In the laboratory, Tb3Si2S8I (C2/c, 56 atoms per cell, diffraction) shows a unit cell volume of 1253 Å³.
According to lab measurements, SrFe12O19 (P63/mmc, 64 atoms per cell, diffraction) has a unit cell volume of 664.9 Å³.
In the laboratory, Tb2Ti2O7 (cubic pyrochlore, Fd-3m, 88 atoms per cell, single crystal, 142 K, neutron Larmor diffraction) shows a unit cell volume of 1042 Å³.
According to lab measurements, Cs2Ca3S4O16 (P21/c, Z = 2, 299 K, diffraction) has a unit cell volume of 802 Å³.